First-principles data

According to DFT (PBEsol), Lu3InC (Pm-3m) (-0.8% biaxial strain in the (110) plane) has a calculated energy band gap of 0.0 eV. At the r2SCAN+U level, Ba3Co2O8 (R-3m) shows a n(Ba 5p) per atom summed over filled states of 5.9, an occupied Ba 5p band centre relative to the VBM of -11.05 eV, a n(Co 3d) per atom summed over filled states of 6.9, an occupied Co 3d band centre relative to the VBM of -4.33 eV, a n(O 2p) per atom summed over filled states of 5.0 and an occupied O 2p band centre relative to the VBM of -2.78 eV. According to r2SCAN meta-GGA, clinoenstatite (MgSiO3) has a heat capacity per unit mass at 300 K of 0.810 J g⁻¹ K⁻¹. According to PET-OMat-S (machine-learned potential), the (110) surface of Sc3Rh (Pnma) (7.8 Å film) has a γ_surf of 1.1 J/m2. At the r2SCAN+rVV10 level, C2/c magnesium metagermanate (11-1) with a P6_3/mcm pentatitanium trisilicide (0001) overlayer shows a closest atomic contact across the interface of 1.81 Å and an interface dipole Δ of -1.52 eV. At the HSE06 hybrid DFT level, Nd(NO3)(SO4)·3H2O (P2_1/m, monoclinic) (remark: 4f levels left out) shows a calculated lowest direct bandgap of 5.30 eV. At the r2SCAN meta-GGA level, a Cu2CoSnS4(0 0 1) slab (I-42m, tetragonal) (terminated by a half layer of Cu, with 2 S beneath, from the bulk band edges) shows a conduction band minimum below the vacuum level of 4.4 eV. At the DFT (PBEsol) level, Ir-site Nb (NbIr) in CrIr3 (Pm-3m, cubic) (16.7% Nb-doped) shows an electronic DOS in a window of about ±0.4 eV centered on the Fermi energy of 0.859 states/eV per atom, a spin polarization near the Fermi level of 24.02 %, a total magnetization of the cell of 1.863 μB and a largest local spin magnetic moment μ_spin of 1.262 μB. At the r2SCAN meta-GGA level, MgNi2Ga (Fm-3m, cubic) (remark: metallic, and in good metals electrons carry most of the heat) shows a Pugh's ductility index (B/G) of 3.02, a longitudinal speed of sound of 5.33 km s⁻¹, a transverse speed of sound of 2.56 km s⁻¹, a vm of 2.87 km s⁻¹, a Debye temperature of 369 K and a minimum lattice thermal conductivity κ_min of 1.1 W/m·K. According to DFT (PBEsol), Hf3SnS8 (P2) has a cell volume per atom of 21 A^3/atom. At the r2SCAN+rVV10 level, Tl2CS3 (C2/c) shows a mn* at 5° to the bc-plane normal of 0.65 mₑ, an electron m* (∥ b) of 0.74 mₑ and an electron effective mass at 5° from the c axis of 1.1 mₑ. At the r2SCAN meta-GGA level, Zn2Mo3O8 (P63mc) shows a self-trapped electron level depth of 0.83 eV and a self-trapping energy EST for electrons of 0.37 eV. At the DFT (PBEsol) level, Ni3AuSn2 (P-3m1, trigonal) shows a min. optical phonon freq. at Γ (imag. as negative) of 61.00 cm-1, an ab-plane electron-phonon resistivity at 300 K of 12.02 micro-ohm cm, a phonon-limited resistivity along the c axis at 300 K of 19.00 micro-ohm cm, an electron-phonon coupling constant λ of 0.328 and an electron mean free path λ (300 K) of 8.082 nm. At the r2SCAN meta-GGA level, Mn2ScZrS6 (R3, rhombohedral) shows an electric field gradient Vzz at Sc of 0.23 ×10²¹ V/m², a Sc quadrupolar asymmetry parameter ηQ of 0.00, a magnitude of the Sc quadrupole coupling constant of 1.23 MHz, a max. NQR freq. (Sc) of 0.263 MHz, an electric field gradient Vzz at Zr of 0.32 ×10²¹ V/m² and a Zr quadrupolar asymmetry parameter ηQ of 0.00. In the lab, Sr2SnO4 (I4/mmm) shows a bulk modulus of 122 GPa (powder, synchrotron XRD in a diamond anvil cell). According to r2SCAN meta-GGA, Sr2SnO4 (Cmce, orthorhombic) has a first-order pressure coefficient of the electronic gap of 72.7 meV/GPa, a calculated hydrostatic deformation potential of the gap (dE_g/dlnV) of -8.99 eV, a calculated dE_g^dir/d ln V of -8.73 eV and a bulk modulus under hydrostatic loading of 124 GPa. According to r2SCAN meta-GGA, Nb3Fe8Ir (P3m1) has a logarithmic volume derivative of the magnetic moment of 1.08 and a bulk modulus under hydrostatic loading of 175 GPa. According to r2SCAN with HSE06 band edges, Cu in an interstitial position (Cu_i) in cristobalite-like BPO4 (remark: further charges may be stable) has a ZPL for capture of a valence-band hole (initial charge state -1) of 6.74 eV, a relaxation energy for hole capture in charge state -1 of 1.47 eV, a ⟨ħω⟩ (h⁺ capture, initial q = -1) of 83 meV, a Huang–Rhys factor (lower bound) for hole capture in the -1 charge state of 17.6, a classical hole capture barrier from the configuration coordinate diagram (initial charge -1) of 4.73 eV and an emission maximum assuming radiative hole capture by a center of charge -1 of 5.27 eV. According to revPBE0, ZnBi2ZrO6 (R3, rhombohedral) has a calculated lowest direct band-gap energy E_dir of 5.124 eV. At the r2SCAN+SOC level, electrons in the conduction band of ScAuSi (P-6m2, hexagonal) (remark: The undoped crystal's own electrons and holes change the coefficient by 10 μV/K or more up to 10²¹ per cm³ at 300 K, up to 10²¹ at 600 K and up to 10²¹ at 900 K, and the second set's often at heavier doping and lower temperature too. Those values, of which some even have their sign reversed, hang on the overlap, and on giving electrons and holes the same relaxation time. r2SCAN can close a real gap. HSE06 gives these bands no gap) shows a S at carrier concentration 1e+18 cm⁻³ and T = 600 K of 0 μV/K, a S at carrier concentration 1e+19 cm⁻³ and T = 600 K of 0 μV/K, a S at carrier concentration 1e+20 cm⁻³ and T = 600 K of -4 μV/K and a S at carrier concentration 1e+21 cm⁻³ and T = 600 K of -29 μV/K. At the r2SCAN meta-GGA level, K2Ba(CO3)2 (R-3m, rhombohedral) shows an energy separation between the two highest valence bands of 0.04 eV. At the HISS level, Ba2Ag3In4Ga (C222, orthorhombic) shows an electronic DOS in a window of about ±0.4 eV centered on the Fermi energy of 0.460 states/eV per atom. At the r2SCAN+rVV10 level, zinc tin hafnium oxide glass (Zn0.72Sn0.18Hf0.1O1.28) (remark: a learned potential made the glass) shows a density of 6.350 g/cm³, a Young's modulus of elasticity of 106.048 GPa, an average cation coordination number of 4.762, a mean bond distance of 2.020 Å and a ΔEf of -1.882 eV/atom. According to r2SCAN+rVV10, C11H5F4NO (P-1, triclinic) has a mean Bader effective charge QB of C of 0.37 e, a mean Bader effective charge QB of H of 0.25 e, a mean Bader effective charge QB of O of -1.26 e, a mean Bader effective charge QB of N of -1.34 e and a mean Bader effective charge QB of F of -0.67 e. At the HSE06 hybrid DFT level, NaPd2GaSe4 (P4/nmm) shows a calculated energy band gap of 1.1 eV. At the r2SCAN meta-GGA level, Co2MoGa (P4/mmm, tetragonal) shows a n(Ga 4p) per atom summed over filled states of 2.5 and a barycentre of the filled part of the Ga 4p band referenced to the Fermi energy of -4.65 eV. According to r2SCAN meta-GGA, NaSb(PO4)2 (C2/m, monoclinic) has a cell volume per atom of 13 A^3/atom. At the HSE06+BSE level, MgB2SeS3 (Cm, monoclinic) (under biaxial strain of +2.25% in the (100) plane) shows an Eb^exc of the direct-exciton ground state of 0.277 eV and a n_BSE(589 nm) of 2.445. According to r2SCAN meta-GGA, TiPt2Zn3 (C2/m) has an ε″ (interband, 3 eV) of 21 and an ε″ (interband, 5 eV) of 8.8. According to r2SCAN meta-GGA, Sc2BiS (R3m, rhombohedral) (remark: metallic, and in good metals electrons carry most of the heat) has a Pugh's ductility index (B/G) of 2.42, a longitudinal speed of sound of 4.40 km s⁻¹, a transverse speed of sound of 2.27 km s⁻¹, a vm of 2.54 km s⁻¹, a Debye temperature of 271 K and a minimum lattice thermal conductivity κ_min of 0.64 W/m·K. According to r2SCAN with HSE06 band edges, a vacant N site (VN) in K3P6N11 (P4_132, cubic) (Wyckoff position 12d at (0.12, 0.2, 0.45)) (remark: further charges may be stable) has a ZPL for capture of a valence-band hole (initial charge state 0) of 3.03 eV, a relaxation energy for hole capture in charge state 0 of 1.19 eV, a ⟨ħω⟩ (h⁺ capture, initial q = 0) of 77 meV, a classical hole capture barrier from the configuration coordinate diagram (initial charge 0) of 0.71 eV, an emission maximum assuming radiative hole capture by a center of charge 0 of 1.84 eV and an emission bandwidth at 300 K for hole capture by a center of charge 0 of 0.75 eV. According to r2SCAN meta-GGA, Cs2SiF6 (Fm-3m) (on the lattice of Cs2RuF6) has an effective mass of electrons of 0.52 mₑ. According to r2SCAN+SOC, Cu2HgO4 (I4_1/a, tetragonal) (remark: The undoped crystal's own electrons and holes change the coefficient by 10 μV/K or more up to 10²⁰ per cm³ at 600 K and up to 10²¹ at 900 K, and the second set's often at heavier doping and lower temperature too. Those values, of which some even have their sign reversed, hang on the gap, and on giving electrons and holes the same relaxation time. r2SCAN usually makes a gap too narrow. HSE06 gives these bands a gap of 1.58 eV) has a ni(300 K) of 2.5e+16 cm^-3, a ni(600 K) of 6.7e+18 cm^-3 and a ni(900 K) of 5.6e+19 cm^-3.